Calculated properties

Formula	Space group	System	experiment	Method	Remark	m$_{e}$* [m0]
marcasite-type RuAs$_{2}$	-	-	-	DFT-PBE	-	0.76
zinc-blende BP	F$\bar{4}$3m	at 6 GPa	BP (zincblende, F-43m) at ambient pressure: electron mass = 0.67 m_e (300 K)	DFT-PBE	-	0.31
rock-salt CaS	Fm-3m	-2% uniaxial strain along [001]	-	r2SCAN+rVV10	doubtful	0.41
LiCaBr$_{3}$	Pm$\bar{3}$m	-	-	DFT-PBEsol	-	0.45
Cs$_{2}$GeCl$_{6}$	Fm$\bar{3}$m	-	-	DFT-PBEsol	-	0.62
LiBiTe$_{2}$	R$\bar{3}$m	-	-	DFT-r2SCAN	-	0.24
3R-MoSSe	-	-	-	GLLB-SC	-	0.57
ordered Sn$_{0.75}$Ge$_{0.25}$Se$_{2}$	P$\bar{3}$m1	nanosheet, 1 layer	-	PBE+D3(BJ)	-	0.37
CsAu	Pm-3m	-3.6% uniaxial strain along [001]	-	DFT-PBE	-	0.23
T2-MgAl$_{2}$C$_{2}$	-	-	-	DFT-PBE	-	0.37
InAlPAs	Pmm2	-1.5% biaxial strain in the (001) plane, other dimensions held	-	DFT-PBEsol	-	0.29
ordered Hg$_{0.5}$Mg$_{0.5}$S	R3m	-	-	DFT-PBEsol	-	0.10
MgAl2O4 spinel	Fd-3m	-4.5% biaxial strain in the (001) plane	-	DFT (LDA)	-	0.39
In2ScN3	P-3m1	-	-	mBJ	-	0.23
InAl2P2Sb	I-4m2	-	-	mBJ	-	0.31
ordered In$_{0.5}$Al$_{0.5}$P	P3m1	-1.5% biaxial strain in the (0001) plane	-	SCAN	-	0.36
ordered Al$_{0.5}$Ga$_{0.5}$N	R$\bar{3}$m	-	-	DFT (LDA)	-	0.32
PbTiO$_{3}$	P4mm	at 4 GPa	-	DFT-r2SCAN	doubtful	0.78
ordered AlP$_{0.5}$Sb$_{0.5}$	P$\bar{4}$m2	-	-	WC	doubtful	0.20
ordered Sc$_{0.5}$Al$_{0.5}$N	P$\bar{4}$m2	-0.75% biaxial strain in the (100) plane	-	DFT-PBE	-	0.61
NaGaO$_{2}$	R$\bar{3}$m	-	-	DFT-r2SCAN	-	0.33
ordered AlAs$_{0.5}$Sb$_{0.5}$	P$\bar{4}$m2	-	-	DFT-PBEsol	-	0.13
PbSnS$_{2}$	P2$_{1}$	-	-	r2SCAN+rVV10	-	0.31
antifluorite Li$_{2}$Se	-	+0.5% biaxial strain in the (001) plane	-	PBE+SOC	-	0.46
orthorhombic BaBr$_{2}$	-	-	-	DFT-PBEsol	-	0.65
KNa2CuO2	I4mm	at 4 GPa	-	DFT-r2SCAN	-	0.95
MgAl$_{2}$GeN$_{4}$	I$\bar{4}$	on the lattice of MgGa2GeN4	-	DFT-r2SCAN	-	0.26
Ruddlesden-Popper Sr$_{2}$TiO$_{4}$	I4/mmm	-1% biaxial strain in the (001) plane	-	DFT-r2SCAN	doubtful	0.63
Ruddlesden–Popper Ba$_{3}$Sn$_{2}$O$_{7}$	-	-	-	DFT-r2SCAN	-	0.39
half-Heusler TiNiSi	-	-	-	DFT (LDA)	-	0.85
zinc-blende CdSe	F$\bar{4}$3m	-2.4% uniaxial strain along [001]	CdSe (F-43m): electron mass = 0.119 m_e (film, doped, 10.5 nm, 4.2 K, cyclotron resonance)	rSCAN	-	0.09
SrPbZr$_{2}$O$_{6}$	I$\bar{4}$2m	-	-	DFT-PBEsol	doubtful	0.50